Computed values

Crystal & Symmetry & System & Functional & Bulk modulus [GPa] & expt. \\
\hline
Y$_{5}$GeTe$_{4}$ & I4/m & - & GGA-PBEsol & 67 & - \\
AuAl$_{5}$S$_{8}$ & F$\bar{4}$3m & - & r²SCAN & 96 & - \\
Cu$_{11}$Mg$_{2}$BeInSn$_{5}$Te$_{20}$ & I$\bar{4}$ & - & r²SCAN & 50 & - \\
YRu4P12 & Im-3 & - & r²SCAN & 175 & bulk modulus = 183 GPa (powder, high-pressure synchrotron X-ray diffraction) \\
Hf2NbCo3 & R-3m & - & r²SCAN & 144 & - \\
O3-LiMoO$_{2}$ & - & - & r²SCAN & 181 & - \\
Y$_{2}$Te$_{2}$S & R$\bar{3}$m & - & r²SCAN & 21 & - \\
Zr$_{3}$TaSe$_{8}$ & R$\bar{3}$m & - & r2SCAN+rVV10 & 37 & - \\
Nd$_{4}$MnOSe$_{6}$ & P6$_{3}$mc & - & r²SCAN & 72 & - \\
brannerite-type MgV$_{2}$O$_{6}$ & - & - & r2SCAN+U & 61 & - \\
Cr$_{6}$TcOs & Pm$\bar{3}$ & - & r²SCAN & 192 & - \\
ordered Ba$_{0.5}$Sr$_{0.5}$Al$_{2}$O$_{4}$ & P$\bar{3}$1m & - & r²SCAN & 105 & - \\
delafossite-type NdCuO$_{2}$ & - & - & r²SCAN & 117 & - \\
marcasite FeTe$_{2}$ & - & under an applied pressure of 3 GPa & r²SCAN & 112 & - \\
Mg2Ta2O7 & Fd-3m & - & vdW-DF2 & 133 & - \\
NbVNi$_{6}$ & P$\bar{6}$m2 & - & GGA-PBEsol & 237 & - \\
monoclinic SiP$_{2}$O$_{7}$ & - & - & r²SCAN & 86 & - \\
C6H6AgBF4N4 & Pc & - & r2SCAN+rVV10 & 17 & - \\
Ca2PtP & Amm2 & - & r²SCAN & 64 & - \\
La6Ti3S14 & P3 & - & r²SCAN & 63 & - \\
SrYGa & I4/mmm & - & PET-OMAD-S (machine-learned potential) & 33 & - \\
Y$_{2}$MnRu$_{2}$ & Immm & - & r²SCAN & 106 & - \\
ReTe$_{2}$Cl$_{12}$ & P$\bar{1}$ & - & r2SCAN+rVV10 & 15 & - \\
CuSiO$_{3}$ & Pmma & - & r2SCAN+U & 50 & - \\
Lu(SeO$_{3}$)F & P2$_{1}$/c & - & r²SCAN & 75 & - \\
ordered Mg$_{0.5}$Hg$_{0.5}$O & R$\bar{3}$m & - & r²SCAN & 107 & - \\
PtCu$_{2}$Al & P4/mmm & - & r²SCAN & 182 & - \\
C$_{5}$H$_{10}$N$_{3}$O$_{4}$P & P$\bar{1}$ & - & r2SCAN+rVV10 & 19 & - \\
Ti$_{2}$Ni$_{2}$Ga & P4/mbm & - & r²SCAN & 164 & - \\
Ba4Mg3Zn & P4/mmm & - & r²SCAN & 18 & - \\
Y$_{2}$TaP$_{3}$O & Immm & - & HSE & 121 & - \\
La$_{2}$TiGe$_{6}$ & Fm$\bar{3}$m & - & r²SCAN & 87 & - \\